Simulation summary

KNbSi2O7 (space group P4bm, #100) by HSE06 -> calculated least direct gap 5.31 eV, calculated band gap with spin-orbit coupling 5.27 eV
SrCa4Mg (space group P4/mmm, #123) by r²SCAN -> energy of formation -0.01 eV/atom
Fr2Rb2CdSb2 (space group R-3m, #166) by r2SCAN+rVV10 shifted to the HSE06 gap -> calculated onset above band gap 0.77 eV, onset of direct absorption at 10 per μm 2.24 eV
FeVF6 (space group R-3), at 300 K by r2SCAN+U -> median free path (heat carriers) 15 nm, median speed (heat carriers) 3.2 km/s, median lifetime (heat carriers) 4.7 ps
KRb3SeSO6 (space group P3m1, #156) by PBEsol -> elastic constant C44 7.25 GPa, highest zone-centre vibration of the computed cell 932.1 cm⁻¹, Poisson's ratio (Hill average) 0.319, longitudinal speed of sound in a polycrystal 3.431 km/s, transverse speed of sound in a polycrystal 1.768 km/s, elastic Debye temperature 217.3 K
La4Si2O7S3 (space group I41/amd) by r²SCAN -> electrons per atom (filled shells, La 5d) 1.4, band centre from the valence band top (filled shells, La 5d) -3.33 eV, electrons per atom (filled shells, La 4f) 0.2, band centre from the valence band top (filled shells, La 4f) -2.26 eV, electrons per atom (filled shells, Si 3p) 0.9, band centre from the valence band top (filled shells, Si 3p) -5.68 eV
CaAlGa3O7 (space group P1, #1), -1% uniaxial strain along [010] by DD-RSH-CAM -> calculated band gap 6.98 eV
CeAuGeH (space group P4/nmm) by r²SCAN -> states at Fermi level with spin-orbit coupling 0.64 per eV per atom
Hg4TeSe2S (space group I-42m, #121) by r²SCAN -> net moment 0.00 μB/atom
CoAu2AgIn (space group P3m1) by PBEsol+DMFT -> largest lasting moment of a d shell in the paramagnet 1.014 μB, largest instantaneous moment of a d shell 1.619 μB, mass enhancement of the quasiparticles 2.568
Hf2TiPd4P4 (space group Pm, #6) by r²SCAN -> states at the Fermi level per eV per atom of its element (Hf 5d) 0.13, states at the Fermi level per eV per atom of its element (Ti 3d) 0.34, states at the Fermi level per eV per atom of its element (Pd 4d) 0.058, states at the Fermi level per eV per atom of its element (P 3p) 0.057
KDy(SO4)2·H2O (space group P21/c, #14) by r2SCAN shifted to the HSE06 gap -> refractive index at 589 nm (along b) 1.60, refractive index at 589 nm (at 41° from a) 1.61, refractive index at 589 nm (at 11° from c) 1.62; vs experimental value: refractive index 1.552 (single crystal, at 591 nm, least principal value, 298 K)
Na6Ge2S7 (space group C2/c, #15), n-type conduction by HSE06+SOC -> Seebeck coefficient at 900 K (doping 1e+18 per cm³) -512 μV/K, Seebeck coefficient at 900 K (doping 1e+19 per cm³) -316 μV/K, Seebeck coefficient at 900 K (doping 1e+20 per cm³) -135 μV/K
ScZr2Ir4Zn (space group R-3m) by r²SCAN -> calculated band gap 0.00 eV
LaFeCuAl5 (space group Imm2, #44) by r²SCAN -> log moment slope with log volume 1.42, hydrostatic bulk modulus 91.0 GPa
Cs3Bi(PO4)2 (space group P-3m1) by r²SCAN (remark: has imaginary modes; without LO-TO splitting) -> top optical phonon 1101 cm-1
KHS (space group P21/m, #11), +1.2% biaxial strain in the (001) plane by PET-OMAD-S (machine-learned potential) -> volume 22.7 Å³/atom
HfNb6Sn6 (space group P6/mmm) by r²SCAN -> permittivity at 633 nm (ε1) 1.4, permittivity at 633 nm (ε2) 21
CdBeS2 (space group I-42d, #122), S on the Cd site (SCd), in the growth that favours it most by r2SCAN with HSE06 band edges -> formation energy with Fermi level at valence band top (charge +4) 1.22 eV, formation energy with Fermi level at valence band top (charge +3) 0.61 eV, formation energy with Fermi level at valence band top (charge +1) 1.06 eV, formation energy with Fermi level at valence band top (charge 0) 1.85 eV, formation energy with Fermi level at valence band top (charge -1) 3.97 eV, formation energy with Fermi level at valence band top (charge -2) 6.45 eV
NaDy(SO4)2·H2O (space group P3121) by HSE06 -> electronic permittivity 2.49, refractive index 1.58, birefringence 0.050, reflectance below the gap 0.050, electronic polarisability 13.5 Å³ per formula unit
Sr2ScSbO6 (space group I4/m, #87) by r2SCAN+D3(BJ) -> lowest optical phonon at the zone centre (negative if imaginary) -44.44 cm⁻¹, mean electronic relative permittivity 3.889, long-wavelength refractive index (mean over directions) 1.972, birefringence (extraordinary less ordinary index) 0.021
Ag2ZnI4 (space group I-42m, #121) by r2SCAN+rVV10 -> energy above hull 10 meV/atom, cohesive energy 2.41 eV/atom, density 5.31 g/cm³, formation energy with spin-orbit coupling -0.416 eV/atom
Al4N3Sb (space group Pmm2, #25), on the lattice of Al4N3As by r²SCAN -> density of states within about 0.2 eV of the Fermi level 0.105 states/eV per atom
Ag3BiBr2Cl6 (space group C2/m) by HSE06 -> calculated least direct gap 0.47 eV
BaIrO3 (space group P63/mmc) by PET-OMAD-S (machine-learned potential) -> volume 14.3 Å³/atom; vs experimental value: BaIrO3 (Pm-3m): volume 13.79 Å³/atom (diffraction)
Y3Au2In (space group P4/mmm, #123), +2% biaxial strain in the (100) plane, other dimensions held by r²SCAN (remark: without LO-TO splitting) -> top optical phonon 157 cm-1
MnNp3S6 (space group Cmc21, #36) by r²SCAN -> largest spin moment within a sphere 4.08 μB, best other order less best altermagnet -8.3 meV per magnetic atom
Ru2Si (space group Pnma, #62) by r²SCAN -> shear modulus 111 GPa, Young's modulus 294 GPa
Fe4O5 (space group Cmcm, #63) by r2SCAN+U -> energy of formation -1.54 eV/atom
SrLaPd10 (space group Pmmm, #47) by r²SCAN -> states at the Fermi level 0.92 per eV per atom
Mg2Ni3Ir (space group R-3m, #166) by r²SCAN -> net moment 0.08 μB/atom
MgSO4·H2O (space group C2/c, #15), Mg vacancy (VMg), in the growth that favours it most by r2SCAN with HSE06 band edges -> formation energy with Fermi level at valence band top (charge +2) 2.59 eV, formation energy with Fermi level at valence band top (charge +1) 2.90 eV, formation energy with Fermi level at valence band top (charge -1) 4.59 eV, formation energy with Fermi level at valence band top (charge -2) 7.53 eV